Compound; Symmetry; System; Method; Volume [Å³/atom]; measured
triclinic AgMnInTe₃; P1; (100) plane strained biaxially by -1.5%; r2SCAN; 32.8; -
Mg2TeS; Cm; -; r2SCAN; 27.7; -
orthorhombic Fe₂BiSbO₈; Immm; -; SevenNet-0 (machine-learned potential); 12.1; -
Lu2IrNi3; R-3m; -; PBEsol; 14.8; -
orthorhombic Hf₂CuGa; Amm2; -; r2SCAN; 17.7; -
AuAgIn3Sn; Pmm2; -; PBEsol; 23.9; -
rhombohedral NiIn₂SnO₆; R3; -; HSE12; 11.7; -
TiV2Mo; Fm-3m; -; r2SCAN; 14.7; -
hexagonal LaNi₃Cu₂; P6/mmm; (0001) plane strained biaxially by -1.2%; PBEsol; 13.9; -
monoclinic ordered In₀.₂₅Al₀.₅Ga₀.₂₅P₀.₇₅Sb₀.₂₅; Pm; -; MACE-MPA-0+D3(BJ) (machine-learned potential); 23.5; -
rhombohedral Eu₆IO₁₂; R-3; -; r2SCAN; 14.7; -
LaY4Au5; P4/mmm; -; r2SCAN; 23.7; -
In2Si2O7; Fd-3m; at 15 GPa; r2SCAN; 9.1; In2Si2O7 (C2/m) at ambient pressure: volume 11.89 Å³/atom (300 K, diffraction)
zinc-blende GaAs; F-43m; -; BLYP; 25.5; volume 22.59 Å³/atom (diffraction)
ScZr2N2; Immm; -; r2SCAN; 14.5; -
RbPbAuS2; Cmme; -; r²SCAN+rVV10; 29.9; -